Computed values

| Crystal | Space group | System | Functional | Remark | Result | lab value |
|---|---|---|---|---|---|---|
| SrH2CaO2BrCl | Cm | on the lattice of SrH2PbO2BrCl | PBEsol | - | low-frequency dielectric constant 11.9 | - |
| Y2CuInTe4 | Cmcm, #63 | - | r2SCAN+rVV10 | - | electric field gradient Vzz at In 3.52 ×10²¹ V/m²; EFG asymmetry (In) 0.90; magnitude of e²qQ/h at the In site 65.7 MHz; In NQR frequency ν_NQR (highest line) 10.2 MHz | - |
| TaCo2Al | Fm-3m | -2.25% biaxial strain in the (001) plane | r2SCAN+SOC | - | electronic DOS in a window of about ±0.2 eV centered on the Fermi energy 0.208 states/eV per atom; maximum local spin moment 1.145 μB; maximum absolute local orbital moment 0.044 μB | unstrained TaCo2Al (Fm-3m): ordered moment = 0.75 μB (for Co) |
| ordered Mg0.25Cd0.75O | P-43m, #215 | H in an interstitial position (H_i) | HSE06 | - | E(+1/0) - E_VBM 1.80 eV; E_CBM - E(+1/0) 0.03 eV | - |
| NaIO3 | P63 | - | r²SCAN | - | shortest I–O bond length 1.81 Å; shortest Na–O bond length 2.33 Å | - |
| Ni2Ge | P63/mmc, #194 | +1% biaxial strain in the (11-20) plane, other dimensions held | PBEsol | - | frequency of the lowest Γ-point optical mode (negative values denote imaginary frequencies) 91.22 1/cm | - |
| montroydite (HgO) | Pnma | - | r2SCAN and r2SCAN+rVV10 | - | low-frequency dielectric constant 10.8 | static permittivity = 12.6 (298 K, red form, at 100 kHz) |
| Cu2Sn3 | P-3m1, #164 | - | r²SCAN | - | product of resistivity and electron mean free path along the c direction 6.502 10⁻¹⁶ Ω m² | - |
| Zr3MoIn2C2 | P3m1, #156 | - | PET-MAD-S 1.6 (machine-learned potential) | without LO-TO splitting | top zone-centre optical mode 578 1/cm | - |
| F-43m GaN(110)/P-3m1 HfS2(0001) interface | - | - | r2SCAN+rVV10 | - | work of separation (WoS) 0.40 J/m^2; minimum interfacial distance 2.78 Å; interface dipole potential step ΔV 0.45 eV | - |
| CsSbTe2 | R-3m, #166 | - | PBEsol | - | elastic constant C33 52.84 GPa; elastic constant C44 19.47 GPa; Poisson's ratio (Hill) 0.266; polycrystalline longitudinal sound velocity 2.965 km s⁻¹; isotropic aggregate VS 1.673 km s⁻¹; θD from elastic constants 164.8 K | - |
| GaSiSe | R-3m | at 600 K | r2SCAN+rVV10 | - | grain-interior phonon thermal conductivity parallel to a at 100 nm grain size 9.6 W/m·K; intragranular κ_lat along the b axis (grain size 100 nm) 9.6 W/m·K; phonon thermal conductivity in the c direction inside one 100 nm grain 0.57 W/m·K | - |
| SOCl2 | P21/m, #11 | at 4 GPa | rVV10 | - | frequency of the lowest Γ-point optical mode (negative values denote imaginary frequencies) 68.75 1/cm | - |
| HfNbB3 | Cmcm, #63 | - | r²SCAN | - | electric field gradient Vzz at Hf 8.47 ×10²¹ V/m²; EFG asymmetry (Hf) 0.10; magnitude of e²qQ/h at the Hf site 690 MHz; Hf NQR frequency ν_NQR (highest line) 148 MHz; electric field gradient Vzz at Nb 5.18 ×10²¹ V/m²; EFG asymmetry (Nb) 0.13 | - |
| Ba2MgUTe5 | Cmc21, #36 | - | r2SCAN+rVV10 | - | occupation n_5p per Ba atom 6.0; occupied Ba 5p band center relative to the valence band maximum -13.32 eV; occupation n_6d per U atom 2.5; occupation n_5f per U atom 2.9; occupied U 5f band center relative to the valence band maximum -0.89 eV; occupation n_5s per Te atom 1.8 | - |
| TiAtCl2 | Amm2, #38 | - | r2SCAN+U+rVV10 shifted to the HSE06 gap | - | calculated E_onset − Eg 0.06 eV; photon energy at which the direct absorption coefficient reaches 10 μm⁻¹ 2.57 eV; direct-transition absorption coefficient α(589 nm) 0.00 per μm; maximum theoretical PV efficiency for a 0.5-micrometer-thick absorber (direct absorption only) 15.1 % | - |
| AgZnMn4Se8 | F-43m, #216 | at 300 K | r²SCAN | - | 50% thermal conductivity accumulation frequency at 100 nm grain size 40 1/cm; 90% thermal conductivity accumulation frequency at 100 nm grain size 108 1/cm | - |
| VSi2 on a Si(100) substrate, with Y segregated at the interface | - | - | r2SCAN with HSE06 band edges | this method failed its lab check | Ec − EF at the interface 0.55 eV; EF − Ev at the interface 0.57 eV | - |
| Sn2Pb5Si | P3m1, #156 | - | PET-OMat-S (machine-learned potential) | - | frequency of the lowest Γ-point optical mode (negative values denote imaginary frequencies) 11.15 1/cm | - |
| Rb2KAlF6 | Fm-3m | - | r²SCAN | - | 11 component of the elastic stiffness tensor in Voigt notation 95.5 GPa; 12 component of the elastic stiffness tensor in Voigt notation 20.0 GPa; 44 component of the elastic stiffness tensor in Voigt notation 14.8 GPa | - |
| Ba2GeF8 | C2/m, #12 | - | r²SCAN | - | mean atoms-in-molecules (AIM) basin volume for Ba 24.1 Å^3; mean atoms-in-molecules (AIM) basin volume for Ge 5.4 Å^3; mean atoms-in-molecules (AIM) basin volume for F 14.3 Å^3 | - |
| Cs3NaNp2S6 | C2/m, #12 | - | r2SCAN+rVV10 | - | spacing between the uppermost valence band and the next one of like spin 0.00 eV | - |
| Ga5AlN3As3 | P3m1, #156 | - | PBEsol | - | average volume per atom 16.4 Å^3/atom | - |
| Ba4AgAuO6 | Cmcm, #63 | K on the Ba site (K_Ba), site 8e at 0.35 0 0, in the growth that favours it most | r2SCAN with HSE06 band edges | further charges may be stable | E_f(q = 0, EF = E_VBM) 0.89 eV; E_f(q = -1, EF = E_VBM) 1.11 eV | - |